Computed values

Within r2SCAN+U, Cr3 O9 Sr4 [P1, #1] is found to have an atomic volume of 13.1 Å³/atom. When Cr3 O9 Sr4 (P3) is measured, the volume is 13.14 Å³/atom (diffraction). Within r2SCAN, Ir1 Ru2 W1 [Amm2, #38] is found to have a plasma energy of 4.55 eV, a root-mean-square Fermi velocity of 4.14 ×10⁵ m/s, a ρλ of 11.5 ×10⁻¹⁶ Ω m², a smallest principal plasma frequency of 4.48 eV, a largest principal value of ω_p of 4.59 eV and a product of bulk resistivity and mean free path (ρ_0λ) along the optimal axis of 11.0 ×10⁻¹⁶ Ω m². SnSe [Cmcm] was studied in HSE06, where its calculated VBM–CBM gap equals 0.66 eV. In the lab, SnSe (Pnma) shows a band gap of 0.88 eV (polycrystal, 95% dense, UV-Vis-NIR reflectance). Within HSE06, the (100) surface of BaSr3Ti4O12 [I4mm] (ending in Ti4O8 over BaSr3O4, from the bulk band edges) is found to have a surface EA of 3.85 eV. Within r2SCAN, TbCuGe [P63mc] is found to have a density of electronic states g(E) within roughly 0.2 eV on either side of the Fermi level of 0.355 states/eV per atom, a spin polarization P close to the Fermi level of -2.45 % and a max. atomic spin moment m_s of 6.007 μB. Within r2SCAN, Ge3 Nd2 Zn6 [P-62m, #189] is found to have a ρ of 7.32 g cm⁻³, an energy relative to competing phases of -17 meV/atom and a DOS at E_F of 0.12 per eV per atom. the fcc Cu (110)/monoclinic Bi₂Se₃O₁₀ (100) interface was studied in r2SCAN+rVV10, where its shortest film–substrate distance equals 1.97 Å and its dipole-induced potential shift at the interface equals -2.00 eV. Within PBEsol, chalcopyrite CdGeAs₂ (biaxial ε_∥ = -3.6%, (100) plane) is found to have a calculated VBM–CBM gap of 0.00 eV. In experiments on unstrained CdGeAs2 (I-42d), the band gap is 0.53 eV. Bi2 Na2 O1 Sc2 [I4/mmm, #139] was studied in r2SCAN, where its resistivity × MFP, worst axis equals 449 ×10⁻¹⁶ Ω m². Within HSE06, AcCd2BiO6 [R3] (-2.4% biaxial strain in the (0001) plane) is found to have a calculated smallest direct gap of 2.461 eV, a hole effective mass (harmonic mean over directions) of 2.890 m₀, a strain energy E_s of 12.97 meV/atom and a mean in-plane stress (negative in compression) of -5.591 GPa. Cs4 Se13 Tc6 [C2/c, #15] was studied in r2SCAN+rVV10, where its effective hole mass m_h parallel to [101] equals 1.3 m₀, its hole mass along an axis tilted 18° from [10−1] equals 2.6 m₀ and its m_h* along b equals 7.9 m₀. Nb1 P2 Si2 Ti1 [P4mm, #99] was studied in r2SCAN, where its number of electrons in occupied 3d states per Ti atom equals 3.0, its mean energy of the filled titanium 3d states measured from the Fermi level equals -2.14 eV, its number of electrons in occupied 4d states per Nb atom equals 4.4, its mean energy of the filled niobium 4d states measured from the Fermi level equals -3.07 eV, its number of electrons in occupied 3p states per Si atom equals 2.8 and its number of electrons in occupied 3p states per P atom equals 3.5. Within r2SCAN, Mn3 Pd5 [Cmmm, #65] is found to have a net magnetization of 0.53 Bohr magnetons per atom. A (11-20) slab of C2 Ge1 Nb4 Si1 [P-6m2, #187] (film thickness 4.8 Å) was studied in HISS (remark: doubtful: it includes the strain energy of another functional's geometry), where its surface energy per unit area equals 2.54 J m-2. Within WC, ScZn2Ge [P4/mmm] is found to have a density of electronic states g(E) within roughly 0.4 eV on either side of the Fermi level of 0.315 states/eV per atom. Within r2SCAN, Cu2 Gd1 O8 Ru1 Sr2 [P4/mbm, #127] is found to have a √⟨u_c²⟩ of Ru at 298 K of 0.055 Å, an rms vibrational amplitude of ruthenium in a direction perpendicular to c at 298 K of 0.054 Å, a √⟨u_c²⟩ of O at 298 K of 0.098 Å and an rms vibrational amplitude of oxygen in a direction perpendicular to c at 298 K of 0.084 Å. Fe1 Mn1 P2 [Pmn2₁, #31] was studied in r2SCAN, where its elastic shear modulus equals 105 GPa, its Young modulus equals 232 GPa, its Poisson's ratio ν equals 0.10, its ρ equals 5.91 g cm⁻³, its bulk modulus equals 94.4 GPa and its A^U equals 0.31. Silicon on the arsenic site (SiAs) in As2 Ba1 Ge2 [P4₂mc, #105] (at the allowed chemical potentials that minimize its formation energy) was studied in r2SCAN+rVV10 with HSE06 band edges, where its formation energy at the VBM for charge state +1 equals 2.29 eV, its formation energy at the VBM for charge state 0 equals 1.59 eV and its formation energy at the VBM for charge state -1 equals 1.69 eV. Within r2SCAN, Ba2HoRuO6 [Fm-3m] (at 300 K) is found to have a phonon frequency below which 50% of the heat is carried for a grain size of 100 nm of 124 cm^-1 and a phonon frequency below which 90% of the heat is carried for a grain size of 100 nm of 222 cm^-1. Within r2SCAN and PBEsol+U, F9 Pd1 Pt2 [C2, #5] is found to have a wavenumber of the highest-lying longitudinal polar phonon of 608 cm^-1. Within r2SCAN, Co1 P1 Ta1 [Pnma, #62] is found to have a N(E_F) of 0.43 per eV per atom. Within r2SCAN and HSE06, CaCu2O3 [Cmmm] is found to have a static dielectric constant κ of 11.6. Within r2SCAN+U, with HSE06's ε∞, O6 V1 Y3 [R-3, #148] is found to have a top of the phonon spectrum at Γ with the LO–TO correction applied of 665 cm^-1 and a width of the negative-permittivity region between 770 and 1250 cm⁻¹ of 0 cm^-1. Ca4 Hg1 O5 [C2/m, #12] was studied in r2SCAN, where its K_0 equals 118 GPa. Within r2SCAN, Fr2 I6 In1 La1 [Fm-3m, #225] is found to have a calculated VBM–CBM gap of 2.58 eV. Mg1 O8 Ta3 [Immm, #71] was studied in r2SCAN, where its formation energy from the elements equals -3.04 eV/atom. Ca4 Ga2 Mg1 [R-3m, #166] was studied in r2SCAN, where its bare intraband plasma frequency ħω_p equals 1.94 eV, its lowest unscreened intraband plasma energy over electric-field directions equals 1.84 eV, its energy of the lowest-lying plasmon equals 10.65 eV, its plasmonic FOM (−Re ε/Im ε) at 633 nm equals 0.14, its total solar absorptance of an opaque surface equals 47 % and its VLT (10 nm film) equals 32 %. Ru2Si [Fm-3m] (at 8 GPa) was studied in MS1, where its density of electronic states g(E) within roughly 0.2 eV on either side of the Fermi level equals 1.042 states/eV per atom and its Fermi-surface average of v_F equals 5.269 10⁵ m/s. Within HISS, Ag1 C1 Os1 Y2 [P4/mmm, #123] is found to have a calculated VBM–CBM gap of 0.00 eV. C4 N4 S3 [Pbcn, #60] was studied in r2SCAN+rVV10 shifted to the HSE06 gap, where its energy at which direct absorption first reaches 1 per micrometre equals 3.64 eV, its calculated optical absorption onset relative to E_g equals 0.05 eV, its energy at which direct absorption first reaches 10 per micrometre equals 3.66 eV, its direct contribution to the absorption coefficient at 589 nm equals 0.00 per μm and its η_max of an ideal 0.5 μm thick solar cell (direct transitions only) equals 0.7 %. Within DD-r2SCANH, Al1 N1 (+2% [0001] uniaxial strain) is found to have a calculated smallest direct gap of 6.518 eV. In experiments on unstrained Al1 N1 (adamantine, P63mc), the band gap is 6.2 eV (300 K). CaCuGeO4·H2O [P21/c] was studied in r2SCAN, where its largest phonon frequency in the Brillouin zone equals 3348 cm^-1, its frequency of the uppermost LO branch as q → 0 equals 3348 cm^-1, its average phonon frequency equals 630 cm^-1, its first-moment Debye temperature equals 1209 K, its width of the largest phonon bandgap equals 1141 cm^-1 and its zero-point energy (ZPE) equals 117.2 meV/atom.